{"compound": "CaBiO3", "space_group": "P21/c", "system": "(010) surface, 9.0 Å film", "method": "r2SCAN", "specific surface energy [J/m²]": 0.8}
{"compound": "Ru5CuAl6", "space_group": "Cmmm", "method": "PET-OMat-S (machine-learned potential)", "heat of formation [eV atom⁻¹]": -0.6}
{"compound": "tetragonal TaAg₂Ga₃", "space_group": "P4mm, no. 99", "system": "lattice fixed to that of TaAg₂Al₃", "method": "MACE-MPA-0 (machine-learned potential)", "remark": "without LO-TO splitting", "highest phonon wavenumber at q = 0 (without LO–TO splitting) [cm^-1]": 174}
{"compound": "trigonal TiNbNi₂Zn₂", "space_group": "P-3m1, no. 164", "method": "optB88-vdW", "remark": "doubtful: it includes the strain energy of another functional's geometry", "heat of formation [eV atom⁻¹]": -0.3}
{"compound": "cubic manganese aluminum", "space_group": "Pm-3m, no. 221", "system": "(111) in-plane biaxial strain of -1%", "method": "PBEsol", "frequency of the lowest Γ-point optical mode (negative values denote imaginary frequencies) [cm^-1]": 340.4}
{"compound": "hexagonal NaCaLuH₆", "space_group": "P-6, no. 174", "system": "(0001) in-plane biaxial strain of -0.5%", "method": "PBEsol", "volume per atom [Å³ per atom]": 10}
{"compound": "cubic ZrAgAuZn", "space_group": "F-43m, no. 216", "method": "r2SCAN", "B0 [GPa]": 132}
{"compound": "Li2BaMg2Si2", "space_group": "R-3m", "method": "r2SCAN", "modulus of elasticity in shear [GPa]": 34.5, "elastic modulus (E) [GPa]": 81.3, "Poisson's ratio (μ)": 0.18, "theoretical density [g/cm^3]": 2.70, "bulk modulus −V(∂P/∂V) [GPa]": 42.0, "universal elastic anisotropy index": 0.32}
{"compound": "Sr2MgAu", "space_group": "Amm2", "method": "r2SCAN", "electric field gradient Vzz at Mg [×10²¹ V/m²]": 1.15, "asymmetry parameter of the electric field gradient at Mg": 0.82, "magnitude of CQ(Mg) [MHz]": 5.51, "max. NQR freq. (Mg) [MHz]": 1.50}
{"compound": "tetragonal Ba₂RhPtGe", "space_group": "P4/nmm, no. 129", "method": "r2SCAN", "volume per atom [Å³ per atom]": 29}
{"compound": "trigonal Pb₂Bi₂Te₂Se₃", "space_group": "P-3m1, no. 164", "method": "r²SCAN+rVV10", "volume per atom [Å³ per atom]": 31}
{"compound": "NaPrTiO4", "space_group": "P4/nmm", "method": "r2SCAN", "shortest Ti–O bond length [angstrom]": 1.74, "shortest Na–O bond length [angstrom]": 2.28, "shortest Pr–O bond length [angstrom]": 2.37}
{"compound": "theta-CuGa₂", "space_group": "P4/mmm, no. 123", "method": "r2SCAN", "volume per atom [Å³ per atom]": 15, "experiment": "volume = 15.59 Å³/atom (diffraction)"}
{"compound": "orthorhombic tribarium diantimonide", "space_group": "Pnma, no. 62", "method": "r²SCAN+rVV10", "volume per atom [Å³ per atom]": 43}
{"compound": "PdInGa3", "space_group": "P21/m", "method": "r2SCAN", "number of 4s electrons per gallium atom in filled states": 1.1, "EF-referenced center of mass of the occupied Ga 4s partial DOS [eV]": -6.15, "number of 4p electrons per gallium atom in filled states": 2.0, "EF-referenced center of mass of the occupied Ga 4p partial DOS [eV]": -4.05}
{"compound": "Cu(100) (Fm-3m)/ZnGa₂Se₄(100) (I-4) junction", "method": "r²SCAN+rVV10", "shortest film–substrate distance [angstrom]": 2.32, "interfacial dipole energy [eV]": -1.01}